First-principles data

formula & space group & system & functional & remark & result & expt. \\
\hline
TbOsGa3 & Pm-3m & - & r2SCAN & - & permittivity at 633 nm (ε1) 7.9; permittivity at 633 nm (ε2) 22 & - \\
CdAt2 & R-3m & - & r2SCAN + spin-orbit coupling & - & valence spin splitting 0.00 meV; valence spin splitting coefficient α 0.00 eV Å; conduction spin splitting 0.00 meV; conduction spin splitting coefficient α 0.00 eV Å & - \\
silver yttrium telluride AgYTe$_{2}$ & R3m, No. 160 & - & MS0 & - & formation energy -0.79 eV per atom & - \\
intermetallic Y$_{2}$NiIr & Amm2, No. 38 & - & r2SCAN & - & states at the Fermi level per eV per atom of its element (Y 4d) 0.51; states at the Fermi level per eV per atom of its element (Ni 3d) 0.37; states at the Fermi level per eV per atom of its element (Ir 5d) 0.35 & - \\
silver molybdenum oxide Ag$_{6}$Mo$_{10}$O$_{33}$ & P-1, No. 2 & - & BLYP & it relaxed far from the starting structure & volume 16.3 Å³ per atom & volume = 13.71 Å³/atom (diffraction) \\
intermetallic SrCuIn$_{2}$ & Cmcm, No. 63 & - & r2SCAN & - & absorption of a small sphere in water (400 to 700 nm) 16 μm²/μm³; absorption of a small sphere in water (700 to 1350 nm) 6.5 μm²/μm³ & - \\
scandium copper germanide ScCuGe$_{2}$ & Cmcm, No. 63 & - & r2SCAN & - & density 6.20 g/cm³ & - \\
sodium mercury tin chloride Na$_{2}$HgSnCl$_{6}$ & R3, No. 146 & - & r2SCAN+rVV10 & - & distance to the next valence band 1.42 eV & - \\
titanium niobium carbide Ti$_{3}$NbC & Pm-3m, No. 221 & - & HSE06 & - & calculated band gap 0.00 eV & - \\
scandium iron silicide Sc$_{2}$FeSi$_{2}$ & C2/m, No. 12 & (010) face, terminated by Sc$_{2}$FeSi$_{2}$ over Sc$_{2}$FeSi$_{2}$ & r2SCAN & - & tensile surface stress averaged over directions 0.7 N/m & - \\
strontium magnesium zinc germanide SrMg$_{2}$Zn$_{2}$Ge$_{2}$ & R-3m, No. 166 & - & r2SCAN & - & mean Bader charge (Sr) 1.38 e; mean Bader charge (Mg) 1.55 e; mean Bader charge (Zn) -0.59 e; mean Bader charge (Ge) -1.64 e & - \\
Ca2Ti2O5 & P4/mmm & - & LDA & - & density of states within about 0.2 eV of the Fermi level 0.352 states/eV per atom & - \\
cesium potassium plutonium fluoride CsKPuF$_{6}$ & P-31c, No. 163 & - & r2SCAN+U & - & other spins edge below the valence band top 2.12 eV; other spins edge above the conduction band bottom 0.99 eV & - \\
rubidium zinc tin sulfide Rb$_{12}$Zn$_{17}$SnS$_{24}$ & C2, No. 5 & Li incorporated on the Zn sublattice & r2SCAN, against HSE06's band edges & - & defect's acceptor level, above the valence-band top 1.23 eV; defect's deepest level, from the nearer band edge 1.23 eV & - \\
KUO2(CO3) & P63/mmc & - & HSE06 & - & sizes of the largest moments within atomic spheres (U) 0.73 μB & - \\
a-Si$_{0.82}$Ca$_{0.18}$O$_{0.53}$N$_{0.86}$ & - & - & r2SCAN with HSE06's shift & a learned potential made the glass & calculated Tauc gap 4.846 eV; refractive index at 633 nm 1.871 & - \\
calcium gallium phosphide Ca$_{11}$GaP$_{9}$ & Iba2, No. 45 & - & r2SCAN & - & field gradient Vzz (Ga) -2.60 ×10²¹ V/m²; field gradient's asymmetry (Ga) 0.84; quadrupole coupling size (Ga) 10.7 MHz; highest NQR line (Ga) 5.97 MHz & - \\
intermetallic Au$_{5}$Sn & R32, No. 155 & shear strain of +1.5% between the [0001] and [1-100] directions & r2SCAN & - & calculated band gap 0.00 eV & unstrained Au5Sn (R32): band gap = 0 eV (a metal, no gap) \\
strontium scandium rhodium oxide Sr$_{3}$ScRhO$_{6}$ & R-3c, No. 167 & holes & HSE06 + spin-orbit coupling & - & highest power factor over relaxation time (300 K) 8.6 ×10¹⁰ W/(m K² s); highest power factor over relaxation time (600 K) 12 ×10¹⁰ W/(m K² s); highest power factor over relaxation time (900 K) 13 ×10¹⁰ W/(m K² s) & - \\
FrBH$_{4}$ & F-43m, No. 216 & - & HSE06 & - & calculated band gap 6.79 eV & - \\
SrB$_{3}$O$_{7}$H$_{3}$ & P2$_{1}$/c, No. 14 & - & r2SCAN & - & energy above hull 0.0 meV/atom; cohesive energy 5.66 eV/atom; density 2.98 g/cm³ & - \\
Zr2NiSi2 & C2/m & - & r2SCAN & - & electrons per atom (filled shells, Zr 4d) 3.2; band centre from the Fermi level (filled shells, Zr 4d) -2.32 eV; electrons per atom (filled shells, Ni 3d) 8.9; band centre from the Fermi level (filled shells, Ni 3d) -2.49 eV; electrons per atom (filled shells, Si 3p) 3.0; band centre from the Fermi level (filled shells, Si 3p) -3.54 eV & - \\
(11-22) C14 Al$_{2}$Hf surface & P6$_{3}$/mmc, No. 194 & - & r2SCAN & - & surface energy 1.81 J/m² & - \\
Cr4CuTe8 & F-43m & - & HSE06 & - & formation energy -0.40 eV per atom & - \\
intermetallic Y$_{2}$HfScZn$_{12}$ & P-6m2, No. 187 & - & OFR2 & - & density of states within about 0.4 eV of the Fermi level 0.446 states/eV per atom & - \\
A15 IrTi$_{3}$ & - & - & HSE06 & - & calculated band gap 0.00 eV & band gap = 0 eV (A15, a metal, no gap) \\
intermetallic MgRuSn & P4/nmm, No. 129 & - & r2SCAN & - & resistivity times mean free path along worst axis 75.3 ×10⁻¹⁶ Ω m² & - \\
KNaAs2O6 & C2/c & - & r2SCAN & - & distance to the next valence band 0.00 eV & - \\
copper neptunium oxide CuNpO$_{4}$ & P2$_{1}$/c, No. 14 & - & r2SCAN & - & bulk over shear modulus 2.48; longitudinal sound speed 4.79 km/s; transverse sound speed 2.45 km/s; mean sound speed 2.75 km/s; Debye temperature 349 K; minimum lattice thermal conductivity 0.98 W/(m K) & - \\
cubic Ag(100) on top of rhombohedral CuAlO$_{2}$(01-12) & - & - & r2SCAN+rVV10 & - & shortest distance across 2.64 Å; interface dipole 0.522 eV & - \\
Hf4TiN5 & I4/m & - & r2SCAN & - & net magnetic moment 0.04 μB per atom & - \\
Li2SnS3 & Imm2 & - & PBEsol & - & lowest optical phonon at the zone centre (negative if imaginary) 79.15 cm⁻¹; mean electronic relative permittivity 4.983; mean lattice thermal conductivity at 300 K 8.313 W/(m K); mean lattice thermal conductivity at 300 K with a single isotope of each element 8.541 W/(m K); long-wavelength refractive index (mean over directions) 2.232 & - \\